First-principles data

RuCo6 (R-3m), Fe substituting for Co (site 3 of 3), 16.7% Fe by DFT-PBEsol => lattice constant a 2.516 Å, lattice constant c 42.35 Å, average distance from the impurity site to the 12 nearest atoms 2.500 Å, per-atom volume change ΔV/V_0 1.075 %
monoclinic Ga5Mg (C2/m, No. 12) by DFT-r2SCAN => absorptive part of the interband relative permittivity at 3 eV 7.8, absorptive part of the interband relative permittivity at 5 eV 1.7
trigonal BiBaSbO6 (P312, No. 149) by WC (remark: doubtful: it includes the strain energy of another functional's geometry) => heat of formation -1.69 eV per atom
cubic Ni8FeHo6CaSb8 (F-43m, No. 216) by DFT-r2SCAN => compression modulus 96 GPa
monoclinic C4H10N2O (P21/c, No. 14) by r2SCAN+rVV10 => calculated band gap 5.96 eV
trigonal Mg3SeS2 (P-3m1, No. 164) by DFT-r2SCAN => heat of formation -1.59 eV per atom
ilmenite NaSbO3 (R-3) by DFT-r2SCAN => formation energy relative to the convex hull 0.0 meV atom⁻¹, cohesive energy 4.22 eV per atom, density ρ 4.94 g cm⁻³, spin-orbit-corrected formation energy per atom -1.781 eV per atom [experiment: density = 4.95 g/cm³ (brizziite, calculated from X-ray cell)]
Sc6AlP2Se3 (C2/m) by DFT-r2SCAN => mean Bader effective charge Q_B of Sc 1.59 e, mean Bader effective charge Q_B of Al -1.48 e, mean Bader effective charge Q_B of P -1.89 e, mean Bader effective charge Q_B of Se -1.43 e
orthorhombic MgCeN2 (Pnma, No. 62) by DFT-r2SCAN => calculated direct gap E_g^dir 1.10 eV
tetragonal Mn5Sr5O13 (P4/m, No. 83), at 600 K by r2SCAN+U => lattice thermal conductivity (k_L) 2.4 W/m-K, isotope-pure lattice thermal conductivity (LTC) 2.4 W/m-K, κ_lat (grain size 100 nm) 2.1 W/m-K, lattice heat diffusivity 0.75 mm²/s, isochoric volumetric heat capacity 3.17 MJ/(m³ K), mode-heat-capacity-weighted average anharmonic linewidth as a percentage of frequency 5.2
RbTl4Br2Cl3 (Immm) by r2SCAN+rVV10 => E(VB) − E(VB−1) 0.09 eV
Mg3(BO3)F3 (P63/m) by DFT-r2SCAN => formation energy relative to the convex hull 0.0 meV atom⁻¹, cohesive energy 5.59 eV per atom, density ρ 3.02 g cm⁻³ [experiment: density = 2.98 g/cm³ (fluoborite, natural mineral)]
Ca3ZrSi2O9 (P21/c) by a hybrid's calculation of manganese's light (HSE06 ΔSCF on r2SCAN+U's structure, scaled to measurement) => E_em(Mn²⁺) 2.168 eV
LaPd2Si (Cmcm) by DFT-r2SCAN => minimum palladium–silicon bond distance d_min 2.49 Å, minimum lanthanum–silicon bond distance d_min 3.07 Å
rhombohedral Y6Sr13F43 (R3, No. 146) by DFT-r2SCAN => VBM offset between the two spin channels 6.47 eV, CBM offset between the two spin channels 0.70 eV
cubic Co4TiSc3 (Im-3m, No. 229) by r2SCAN, Reuss's bound at 300 K => bulk modulus (Reuss bound) at 300 K calculated with r²SCAN 107.8 GPa